Calculated properties

TiV2TaC4 (space group R3m) | PET-OMat-S (machine-learned potential) | volume: 9.9 Å³ per atom
HgGeSb2 (space group I-42d) | PBEsol | volume: 31.1 Å³ per atom
rhombohedral lithium niobate (space group R3c), +2% equibiaxial strain in (0001) | BLYP | volume: 11.7 Å³ per atom; vs measured: unstrained LiNbO3 (R3c): volume = 10.62 Å³/atom (300 K, diffraction)
NaAgMnTe2 (space group Cm), at 1 GPa | PBEsol | volume: 25.4 Å³ per atom
RhCuAl4 (space group P3m1) | PET-OMAD-S (machine-learned potential) | volume: 14.6 Å³ per atom
CaZnSiGeN4 (space group I-4) | MACE-MPA-0 (machine-learned potential) | volume: 12.2 Å³ per atom
Si4GeC3 (space group P-43m) | PBEsol | volume: 12.6 Å³ per atom
CsTl2NpBr8 (space group P2/m) | r2SCAN+rVV10 | volume: 36.6 Å³ per atom
Zr2NiSb2 (space group P6_3/mmc) | r2SCAN | volume: 20.8 Å³ per atom
Ca2Cu3 (space group P-3m1) | r2SCAN | volume: 23.7 Å³ per atom
KPb4LaSe6 (space group I4_1/amd) | r2SCAN+rVV10 | volume: 29.6 Å³ per atom
GePb3 (space group Pmmn) | PBEsol | volume: 35.9 Å³ per atom
YZrGe2 (space group Pmn2_1) | r2SCAN | volume: 20.7 Å³ per atom
Ta2Te3 (space group C2/m) | r2SCAN+rVV10 | volume: 26.5 Å³ per atom; vs measured: volume = 25.83 Å³/atom (diffraction)
Pd2P4S11O (space group P2) | r2SCANh | volume: 21.5 Å³ per atom
MnPd4Al5 (space group P4/mmm) | r2SCAN | volume: 14.2 Å³ per atom
CdHgSe2 (space group R-3m) | HSE12s+SOC | volume: 23.2 Å³ per atom
CaMnF6 (space group R-3) | OFR2 | volume: 13.3 Å³ per atom
PmRhTe (space group F-43m) | r2SCAN | volume: 24.1 Å³ per atom
Zr3TiAl8 (space group R3m) | r2SCAN | volume: 17.2 Å³ per atom
body-centered cubic arsenic | r2SCAN | volume: 18.8 Å³ per atom; vs measured: As (R-3m): volume = 21.30 Å³/atom (4 K, diffraction)
TiNiIrGa (space group F-43m) | r2SCAN | volume: 13.6 Å³ per atom
Au2InBi2 (space group P6_3/mmc), pressure: 8 GPa | MS-B86bl | volume: 23.8 Å³ per atom
RbK2Cu3As2 (space group R-3m) | r2SCAN | volume: 25.0 Å³ per atom
Ca5PdPt4 (space group P4/mmm) | r2SCAN | volume: 20.9 Å³ per atom
Cr2Ti4O11 (space group P-1) | r2SCAN+U | volume: 10.3 Å³ per atom
Sm2NiGa9Ge2 (space group P4/nmm) | r2SCAN | volume: 18.6 Å³ per atom; vs measured: volume = 18.60 Å³/atom (298 K, diffraction)
CaPdPb4 (space group Cmcm) | r2SCAN | volume: 27.8 Å³ per atom
AgCu2AsTe4 (space group I-42m), +0.8% biaxial strain in the (001) plane | HSE06 | volume: 28.4 Å³ per atom
C13H12N2O2 (space group P-1), pressure: 2 GPa | PET-OMat-S+D3(BJ) (machine-learned potential) | volume: 8.3 Å³ per atom; vs measured: C13H12N2O2 (P-1) at ambient pressure: volume = 10.06 Å³/atom (298 K, diffraction)
MoReS4 (space group P-6m2), pressure: 1 GPa | r2SCAN+rVV10 | volume: 17.7 Å³ per atom
Cr4Sn3Ge(PO4)8 (space group Cm) | r2SCAN+U | volume: 12.0 Å³ per atom